monoclinic AlTaGe (C2/c) was studied in DFT-r2SCAN, where its energy above hull equals 99 meV/atom, its cohesive energy equals 5.36 eV/atom, its states at Fermi level equals 0.30 per eV per atom, its unenhanced Sommerfeld coefficient equals 2.10 mJ/(mol K²), its density equals 9.61 g/cm³ and its formation energy with spin-orbit coupling equals -0.215 eV/atom. Within DFT-r2SCAN, rhombohedral SnIr4Sc3 (R-3m) is found to have an isochoric heat capacity (50 K) of 62.4 J/(mol K), an isochoric heat capacity (100 K) of 128.0 J/(mol K), an isochoric heat capacity (200 K) of 174.4 J/(mol K), an isochoric heat capacity (298 K) of 187.2 J/(mol K), an isochoric heat capacity (600 K) of 196.8 J/(mol K) and an isochoric heat capacity (1000 K) of 198.4 J/(mol K). Ge0.16Te0.34S0.5 glass was studied in r2SCAN+rVV10 (remark: a learned potential made the glass), where its vibrational entropy at 300 K equals 4.57 k_B per atom and its zero-point energy equals 33.3 meV/atom. Within r2SCAN, harmonic, at constant volume, SnGeSi2 (I-42d) is found to have a harmonic heat capacity at 298 K by r2SCAN of 87.6 J/(mol K). Within DFT-r2SCAN, ZnIn3Sn (P21/c) is found to have an energy above hull of 69 meV/atom, a cohesive energy of 2.32 eV/atom, a states at Fermi level of 0.40 per eV per atom, an unenhanced Sommerfeld coefficient of 4.75 mJ/(mol K²), a density of 7.06 g/cm³ and a formation energy with spin-orbit coupling of 0.062 eV/atom. Within DFT-r2SCAN, tetragonal ZnPdTi2 (I4/mmm) is found to have an energy above hull of 50 meV/atom, a cohesive energy of 4.12 eV/atom, a states at Fermi level of 0.79 per eV per atom, an unenhanced Sommerfeld coefficient of 7.40 mJ/(mol K²) and a density of 7.20 g/cm³. Within DFT-r2SCAN, trigonal PdRh2Mg6 (P-3m1) is found to have an energy above hull of 26 meV/atom, a cohesive energy of 3.24 eV/atom, a states at Fermi level of 0.24 per eV per atom, an unenhanced Sommerfeld coefficient of 5.13 mJ/(mol K²) and a density of 5.05 g/cm³. hexagonal ReB (P-6m2) was studied in r2SCAN, harmonic, at constant volume, where its harmonic heat capacity at 298 K by r2SCAN equals 35.8 J/(mol K). orthorhombic Zn3Y3Ge (Imm2) was studied in DFT-r2SCAN, where its energy above hull equals 98 meV/atom, its cohesive energy equals 3.49 eV/atom, its states at Fermi level equals 0.63 per eV per atom, its unenhanced Sommerfeld coefficient equals 10.36 mJ/(mol K²) and its density equals 5.70 g/cm³. tetragonal InIr3V2 (P4/mmm) was studied in PBEsol+DMFT, where its electronic heat capacity coefficient γ equals 17.628 mJ/(mol K²). tetragonal Zn4Mg3Y (P4/mmm) was studied in DFT-r2SCAN, where its energy above hull equals 56 meV/atom, its cohesive energy equals 2.08 eV/atom, its states at Fermi level equals 0.43 per eV per atom, its unenhanced Sommerfeld coefficient equals 8.16 mJ/(mol K²) and its density equals 4.71 g/cm³. tetragonal AgAu2Sb (P4/mmm) was studied in DFT-r2SCAN, where its energy above hull equals 131 meV/atom, its cohesive energy equals 3.00 eV/atom, its states at Fermi level equals 0.37 per eV per atom, its unenhanced Sommerfeld coefficient equals 3.44 mJ/(mol K²), its density equals 13.22 g/cm³ and its formation energy with spin-orbit coupling equals 0.071 eV/atom. orthorhombic C2H6AlBr3Te (Pbcm) was studied in r2SCAN+rVV10, where its isochoric heat capacity (50 K) equals 82 J/(mol K), its isochoric heat capacity (100 K) equals 124 J/(mol K), its isochoric heat capacity (200 K) equals 162 J/(mol K), its isochoric heat capacity (298 K) equals 186 J/(mol K), its isochoric heat capacity (600 K) equals 233 J/(mol K) and its isochoric heat capacity (1000 K) equals 266 J/(mol K). orthorhombic SnHfO4 (Cmmm) was studied in DFT-r2SCAN, where its vibrational entropy (50 K) equals 6.6 J/(mol K), its vibrational entropy (100 K) equals 27.0 J/(mol K), its vibrational entropy (200 K) equals 72.6 J/(mol K), its vibrational entropy (298 K) equals 113.4 J/(mol K), its vibrational entropy (600 K) equals 202.2 J/(mol K) and its vibrational entropy (1000 K) equals 274.8 J/(mol K). In experiments on Ta2O5 (Pmmm), the volume is 12.73 Å³/atom (diffraction). In experiments on Ta2O5 (phase not stated), the heat capacity is 135 J/(mol K) (300 K, crystalline material). In experiments on Ta2O5 (α, tetragonal), the density is 8.53 g/cm³ (X-ray). B-Ta2O5 was studied in DFT-r2SCAN, where its volume at 300 K equals 12.05 Å³/atom, its density at 300 K equals 8.70 g/cm³, its static bulk modulus equals 129 GPa, its bulk modulus at 0 K equals 128 GPa, its bulk modulus at 300 K equals 128 GPa and its heat capacity at constant pressure at 300 K equals 130.2 J/(mol K). As measured, Ru (P63/mmc) has a Sommerfeld coefficient of 3.1 mJ/(mol K²). rhombohedral Ru (R-3m) was studied in PBEsol+DMFT, where its electronic heat capacity coefficient γ equals 2.415 mJ/(mol K²). orthorhombic GeIrSe (Pca2_1) was studied in self-consistent phonons (a learned potential corrected by r2SCAN+rVV10, on DFT's structure as the potential relaxed it when warm), where its anharmonicity σ, without zero-point motion, at 300 K by SCPH in a potential corrected to r2SCAN equals 0.30, its static frequency of the softest mode that doubles the cell at 300 K by SCPH in a potential corrected to r2SCAN equals 29 cm⁻¹, its static frequency of the lowest optical mode at Γ at 300 K by SCPH in a potential corrected to r2SCAN equals 63 cm⁻¹, its lowest static frequency in the superlattice at 300 K by SCPH in a potential corrected to r2SCAN equals 29 cm⁻¹, its vibrational entropy at 300 K by SCPH in a potential corrected to r2SCAN equals 105.3 J/(mol K) and its vibrational free energy at 300 K by SCPH in a potential corrected to r2SCAN equals -27.2 meV per atom. Within DFT-r2SCAN, ZrTiNb2 (P4mm) is found to have an energy above hull of 50 meV/atom, a cohesive energy of 5.76 eV/atom, a states at Fermi level of 1.33 per eV per atom, an unenhanced Sommerfeld coefficient of 12.52 mJ/(mol K²) and a density of 7.01 g/cm³. Within PBEsol+DMFT, orthorhombic Cd5Ru6P (Immm) (at 10 GPa) is found to have an electronic heat capacity coefficient γ of 51.97 mJ/(mol K²). Within DFT-r2SCAN, AgAu4 (Immm) is found to have an energy above hull of 8 meV/atom, a cohesive energy of 3.35 eV/atom, a states at Fermi level of 0.25 per eV per atom, an unenhanced Sommerfeld coefficient of 2.90 mJ/(mol K²), a density of 17.05 g/cm³ and a formation energy with spin-orbit coupling of -0.038 eV/atom. orthorhombic Ga5Rh2Mg (Immm) was studied in DFT-r2SCAN, where its energy above hull equals 97 meV/atom, its cohesive energy equals 3.76 eV/atom, its states at Fermi level equals 0.33 per eV per atom, its unenhanced Sommerfeld coefficient equals 6.24 mJ/(mol K²) and its density equals 7.57 g/cm³. Within DFT-r2SCAN, orthorhombic Ga4Ag2YCa (Amm2) is found to have an energy above hull of 48 meV/atom, a cohesive energy of 3.38 eV/atom, a states at Fermi level of 0.27 per eV per atom, an unenhanced Sommerfeld coefficient of 5.12 mJ/(mol K²) and a density of 6.61 g/cm³. tetragonal Tl2Cu2CaBa2O8 (I4/mmm) (at 4 GPa) was studied in PBEsol+DMFT, where its electronic heat capacity coefficient γ equals 4.53 mJ/(mol K²). Within DFT-r2SCAN, La2Ir4Sn3Ge (P-4m2) is found to have an energy above hull of 50 meV/atom, a cohesive energy of 5.69 eV/atom, a states at Fermi level of 0.54 per eV per atom, an unenhanced Sommerfeld coefficient of 12.7 mJ/(mol K²), a density of 11.54 g/cm³ and a formation energy with spin-orbit coupling of -0.675 eV/atom.